| compound | Néel temperature [K], experimental |
|---|---|
| CrBO3 (R-3c) | 15 |